Simulation summary

| compound | symmetry | case | experimental value | method | remark | result |
|---|---|---|---|---|---|---|
| C5H6N2S | C2/c | - | - | r2SCAN+rVV10 | - | energy above hull (E_hull) 157 meV atom⁻¹; cohesive energy 4.73 eV/atom; ρ_calc 1.50 g cm⁻³ |
| ZrCo4Zn | F-43m | - | - | r2SCAN | - | orbital-resolved DOS at E_F for Zr 4d (eV⁻¹ per Zr atom) 0.53; orbital-resolved DOS at E_F for Co 3d (eV⁻¹ per Co atom) 1.42; orbital-resolved DOS at E_F for Zn 3d (eV⁻¹ per Zn atom) 0.012 |
| USb | Pm-3m | - | USb (Fm-3m): ordered moment = 2.8 μB (for U) | PBEsol | - | c12 75.62 GPa; c44 32.95 GPa; largest atomic spin magnetic moment 2.329 μ_B; Voigt-Reuss-Hill Poisson ratio ν_VRH 0.353; polycrystalline longitudinal sound velocity 3.332 km/s; transverse elastic wave velocity in the polycrystal 1.588 km/s |
| AgCd2AlSe4 | I-42m | - | - | PBEsol, with the gap widened to HSE06's | - | electronic dielectric constant with a scissor shift to the HSE06 band gap 6.1; ε_static (E_g widened to the HSE06 value) 9.2 |
| Pd4Sn3Si | Pm | - | - | r2SCAN | - | theoretical E_g^SOC 0.00 eV |
| SiI3 | R-3 | - | - | r2SCAN+rVV10 | - | energy above hull (E_hull) 0.0 meV atom⁻¹; cohesive energy 2.69 eV/atom; ρ_calc 4.15 g cm⁻³; ΔH_f (incl. SOC) -0.379 eV/atom |
| NaBe4As3 | P4/mmm | - | - | PBEsol0 | - | theoretical band gap E_g 1.41 eV |
| LuCuO3 | P212121 | (101) slab | - | r2SCAN+U | perhaps lowered by a distortion | surface energy γ 1.24 J/m² |
| PtVO4 | I41md | temperature: 300 | - | HSE06 | - | 4ph share of the total scattering rate of heat-carrying phonons at 300 K (HSE06 phonon BTE) 5.4 %; phonon mean free path at 50% cumulative lattice thermal conductivity at 300 K (BTE, HSE06) 89.7 nm |
| TaP | I41md | - | - | r2SCAN | - | ε′(633 nm) 12; optical dielectric constant (imaginary part, 633 nm) 18 |
| LaPdScTe3 | P21/m | p-type carriers | - | HSE06+SOC | - | maximum PF/τ at 300 K 1.7 ×10¹⁰ W/(m K² s); maximum PF/τ at 600 K 4.6 ×10¹⁰ W/(m K² s); maximum PF/τ at 900 K 6.0 ×10¹⁰ W/(m K² s) |
| BaErAgS3 | C2/m | - | - | r2SCAN | 4f levels left out | energy above hull (E_hull) 11 meV atom⁻¹; ρ_calc 5.76 g cm⁻³ |
| BiGaO3 | P4mm | electrons in the conduction band | - | r2SCAN+SOC | - | thermopower S with 1e+18 carriers/cm³ at 600 K -467 uV/K; thermopower S with 1e+19 carriers/cm³ at 600 K -272 uV/K; thermopower S with 1e+20 carriers/cm³ at 600 K -106 uV/K |
| La5Sb2Te2 | Cmce | - | - | r2SCAN+rVV10 | - | total m_s (with SOC) 1.22 μB per formula unit |
| Pd7ZnP2Te2 | I4/mmm | - | - | r2SCAN | - | density of states at the Fermi energy including spin-orbit interaction 0.38 per eV per atom |
| HgSnSe | Cmcm | - | - | HSE06 | - | theoretical band gap E_g 0.00 eV |
| C5H11N | P21/c | - | - | r2SCAN+rVV10 | - | carbon 2p occupation number per atom 3.1; occupied C 2p band center relative to the valence band maximum -5.12 eV; hydrogen 1s occupation number per atom 0.7; occupied H 1s band center relative to the valence band maximum -5.51 eV; nitrogen 2p occupation number per atom 3.9; occupied N 2p band center relative to the valence band maximum -4.08 eV |
| DyAgTe2 | P-421m | - | - | r2SCAN+rVV10 and r2SCAN | - | α_e 0.739; stabilisation energy of the electron polaron 13 meV; electron-polaron mass m_pol 0.39 m_0; Frohlich coupling strength for holes 0.794; h⁺ polaron binding energy 14 meV; m_pol (holes) 0.48 m_0 |
| Ca2Zr3O8 | C2/m | (110) slab, terminated by O over O and Ca, from the bulk band edges | - | r2SCAN | - | surface IP 6.58 eV |
| CsPbVS4 | P21/m | - | - | r2SCAN+rVV10 | - | principal EFG component V_zz at the Cs site 4.03 ×10²¹ V/m²; electric field gradient asymmetry η at the cesium nucleus 0.34; Cs quadrupolar coupling constant C_Q (absolute value) 0.335 MHz; highest nuclear quadrupole resonance frequency of cesium 0.071 MHz; principal EFG component V_zz at the Pb site 19.3 ×10²¹ V/m²; electric field gradient asymmetry η at the lead nucleus 0.43 |
| SrAg2GeS4 | Pmn21 | - | SrAg2GeS4 (tetragonal Ag2BaGeS4 type, I-42m): band gap = 1.73 eV (powder, diffuse reflectance) | HSE06 | - | theoretical E_g^dir 2.72 eV; theoretical E_g^SOC 2.33 eV |
| hcp La | - | (10-10) slab | La (α, hexagonal, P63/mmc): work function = 3.5 eV | r2SCAN | - | vacuum work function 2.95 eV |
| LuBi(BO3)2 | R-3 | O-site N | - | r2SCAN with HSE06 band edges | further charges may be stable | number of unpaired electrons in the +1 charge state 0.00; number of unpaired electrons in the 0 charge state 1; number of unpaired electrons in the -1 charge state 0.00 |
| Cs2US2Cl4 | C2/m | - | - | r2SCAN+rVV10 | - | V/N 30.9 Å³/atom |
| C2H10Li2N2O8S2 | C2/c | p-type carriers | - | HSE06+SOC | The holes are so heavy that they may hop rather than move in bands, which the calculation assumes | thermopower S with 1e+18 carriers/cm³ at 300 K 820 uV/K; thermopower S with 1e+19 carriers/cm³ at 300 K 622 uV/K; thermopower S with 1e+20 carriers/cm³ at 300 K 424 uV/K; thermopower S with 1e+21 carriers/cm³ at 300 K 230 uV/K |
| La3BSe6 | Cmc21 | - | - | r2SCAN+rVV10 | - | energy above hull (E_hull) 118 meV atom⁻¹; cohesive energy 5.25 eV/atom; ρ_calc 5.40 g cm⁻³ |
| Sr2Au4GaSn3 | P-4m2 | - | - | r2SCAN | - | V/N 24.2 Å³/atom |
| Pt12Sn3Bi | P4/mmm | - | - | r2SCAN | - | interband ε_2 at 3 eV 20; interband ε_2 at 5 eV 8.6 |
| Pn-3m SiC2N4(110) on P-4m2 Si3Ge(112) [diamond structure (110)] | - | - | - | r2SCAN+rVV10 | - | smallest cross-interface atomic separation 1.72 Å |
| YPt2Sn2 | P4/nmm | - | - | r2SCAN | - | interband ε_2 at 3 eV 11; interband ε_2 at 5 eV 7.5 |
| Cs5P2Br2 | Cmce | - | - | r2SCAN+rVV10 | - | minimum P–P interatomic distance 2.16 Å; nearest-neighbour Cs–P distance 3.57 Å; nearest-neighbour Cs–Br distance 3.59 Å |
| SrSnF4 | P4/nmm | p-type carriers | - | r2SCAN+SOC | - | thermopower S with 1e+18 carriers/cm³ at 900 K 820 uV/K; thermopower S with 1e+19 carriers/cm³ at 900 K 622 uV/K; thermopower S with 1e+20 carriers/cm³ at 900 K 423 uV/K; thermopower S with 1e+21 carriers/cm³ at 900 K 223 uV/K |